compound, space group, case, theory, remark, calculated bandgap [eV], measured
lithium thallium silver chloride (LiTlAgCl3), P2_1/m, -, DFT-HSE06, -, 4.10, -
CsYHgSe3, Cmcm, on the r2SCAN+rVV10 structure, DD-RSH-CAM with spin-orbit coupling, -, 2.85, "band gap 2.54 eV (orthorhombic, single crystal, (001) face, measured on (001) crystal face)"
Pt-Pd-Sn compound Pt2PdSn, P4/mmm, -, DFT-HSE06, -, 0.00, -
AgCuZnSnTe4, I-4, -, DFT-r2SCAN, -, 0.00, -
magnesium niobium nitride (Mg2NbN3), Cmc2_1, -, DFT-HSE06, -, 3.80, -
Fe-Ni-Zn compound FeNi2Zn, P4/mmm, -, DFT-HSE06, -, 0.00, -
LaFe2C2, I4/mmm, +1.5% biaxial strain in the (001) plane, DFT-HSE06, -, 0.00, -
Ir-Hg compound Ir7Hg, Fm-3m, constrained to the Ir7In lattice, DFT-r2SCAN, -, 0.00, -
V-Mo-Fe compound V2MoFe, Fm-3m, -, DFT-PBEsol, -, 0.00, -
1T-HfS2, P-3m1, +1.5% biaxial strain in the (0001) plane, rev-vdW-DF2, -, 0.98, unstrained HfS2 (P-3m1): band gap 2.0 eV (indirect)
Er2TeS2, Immm, -, HSE06+D3, 4f levels left out, 2.37, -
Li2Sc2ZrSe6, C2/m, -, DFT-HSE06, -, 1.62, -
zirconium vanadium telluride (Zr2VTe4), C2/m, -, DFT-HSE06, -, 0.00, -
post-perovskite CoNaF3, -, -, DFT-HSE06, -, 5.00, -
scandium yttrium gallium nitride (Sc2YGaN4), C2/m, constrained to the Sc2InGaN4 lattice, WC, -, 0.46, -
CaMgGa2, Fm-3m, -, DFT-HSE06, -, 0.00, -
Cd3Cu9PbSb3S13, R3, -, DFT-HSE06, -, 2.16, -
SrMnSbF, P4/nmm, -, DFT-HSE06, -, 1.46, -
magnesium vanadium tantalum nitride (Mg2VTaN4), P2/m, constrained to the Mg2TiTaN4 lattice, DFT-PBEsol, -, 0.00, -
sodium protactinium uranium selenide (Na2PaUSe4), P2/m, -, DFT-HSE06, -, 0.00, -
calcium chromium oxide (Ca2Cr2O5), Ima2, -, DFT-HSE06, -, 2.46, -
barium strontium indium oxide (BaSr2In6O12), P-6, -, GW (G₀W₀@r²SCAN), -, 3.80, -
titanium tungsten oxide (TiWO4), P2/m, -, DFT-HSE06, -, 0.61, -
PdBr4Cl, P-1, -, DFT-HSE06, -, 1.45, -
aluminum hydride (AlH5), P2/m, -, DFT-HSE06, -, 3.29, -
NH4TlGe2Cl6, P2_1, -, r²SCAN+rVV10, -, 3.39, -
MoBr2Cl3, P-1, -, r²SCAN+U+rVV10, -, 0.46, -
Al2MgSiN4, I-42m, -, DFT-HSE06, -, 4.48, -
Li2GeTe3, Imm2, -, vdW-DF-C09, -, 0.00, -
Fe-Pt-Pd-Ni compound Fe6PtPdNi2, P4mm, -, HISS, -, 0.00, -
EuGe2-type barium disilicide, -, -2.4% uniaxial strain parallel to [11-20], DFT (LDA), -, 0.00, "unstrained BaSi2 (orthorhombic BaSi2 type, Pnma): band gap 1.3 eV (300 K, indirect)"
calcium tin selenide (Ca4SnSe5), C2/m, -, DFT-HSE06, -, 2.50, "Sn0.2Ca0.8Se (alloy, Fm-3m): band gap 2.0 eV (film)"